Simulation summary

Crystal & Space group & System & Functional & Remark & Result & expt. \\
\hline
indium(II) telluride (InTe) & R-3m & temp. 600 K & r2SCAN+rVV10 & - & frequency below which heat is carried (50%) 30 cm-1; frequency below which heat is carried (90%) 58 cm-1 & - \\
Mg8Pt2Si & Immm & - & r²SCAN & - & plasma frequency 4.90 eV; rms Fermi velocity 6.98 ×10⁵ m/s; resistivity times mean free path 15.4 ×10⁻¹⁶ Ω m²; lowest plasma frequency 4.43 eV; highest plasma frequency 5.53 eV; resistivity times mean free path along best axis 11.9 ×10⁻¹⁶ Ω m² & - \\
orthorhombic calcium difluoride & - & - & r²SCAN & - & highest phonon frequency 511 cm-1; highest longitudinal phonon frequency at gamma 511 cm-1; mean phonon frequency 256 cm-1; Debye temperature of the mean phonon frequency 490 K; widest phonon gap 0 cm-1; zero point energy 47.5 meV/atom & CaF2 (Fm-3m): Debye temperature 474 K (from Debye-type fit to thermal expansion); CaF2 (fluorite, Fm-3m): zone-centre LO phonon 474 cm⁻¹ (300 K) \\
HgNpO6Zn2 & P-1 & - & r²SCAN & - & sizes of spin moments (with spin-orbit coupling, Np) 0.88 μB & - \\
Ca4MgN6Si2 & Fddd & - & r²SCAN & - & highest mode slope 6.9 cm-1/GPa; highest mode Gruneisen parameter 0.78; least Gruneisen parameter of modes from 50 cm-1 0.22; bulk modulus 106 GPa & - \\
bcc Na(100) on a monoclinic HfTe3(001) substrate & - & - & r2SCAN+rVV10 & - & work of separation 0.964 J/m²; shortest distance across 3.10 Å; contact potential -2.19 eV & - \\
Ag2BaIn4Pd & R-3m & - & r²SCAN & metallic, and in good metals electrons carry most of the heat & bulk over shear modulus 2.66; longitudinal sound speed 3.27 km/s; transverse sound speed 1.64 km/s; mean sound speed 1.84 km/s; Debye temperature 188 K; minimum lattice thermal conductivity 0.43 W/(m K) & - \\
α-diiron trioxide & - & under 2.5 GPa pressure & GGA-PBEsol & - & volume 8.4 Å³ per atom & Fe2O3 (R-3c) at ambient pressure: volume 10.09 Å³/atom (diffraction) \\
Ag2AsCuS4(101) surface & I-4 & top layer half a plane of Ag, then S, from the bulk band edges & HSE06 & - & surface ionization energy 5.70 eV & - \\
C6Cs3N6NaRe6S8 & Pmna & - & r²SCAN & - & field gradient Vzz (Na) 1.93 ×10²¹ V/m²; field gradient's asymmetry (Na) 0.16; quadrupole coupling size (Na) 4.85 MHz; highest NQR line (Na) 2.44 MHz & - \\
C14H12BrN5O2 & P-1 & - & r2SCAN + SOC & - & valence spin splitting 0.00 meV; valence spin splitting coefficient α 0.00 eV Å; conduction spin splitting 0.00 meV; conduction spin splitting coefficient α 0.00 eV Å & - \\
O12P2SeZr2 & Cc & - & HSE06 & - & calculated band gap 5.43 eV & - \\
Ag2BeGeS4 & I-4 & electrons & HSE06 + SOC & - & Seebeck coefficient at 300 K (doping 1e+18 per cm³) -313 μV/K; Seebeck coefficient at 300 K (doping 1e+19 per cm³) -136 μV/K; Seebeck coefficient at 300 K (doping 1e+20 per cm³) -56 μV/K; Seebeck coefficient at 300 K (doping 1e+21 per cm³) -29 μV/K & - \\
PaAsTe & I4/mmm & - & r2SCAN+rVV10 & - & sizes of spin moments (with spin-orbit coupling, Pa) 0.30 μB & - \\
EuF6V & R-3 & - & r2SCAN+U & - & reflectance (450 nm) 5 %; reflectance (550 nm) 4 %; reflectance (633 nm) 4 %; reflectance (650 nm) 4 % & - \\
hexagonal WC & P-6m2 & (10-11) surface, ending in C over W and, on the other side, ending in W over C & r²SCAN & - & mean surface energy 4.05 J/m²; mean tensile surface stress averaged over directions 5.0 N/m & WC (P-6m2): mean surface energy 2.8 J/m² \\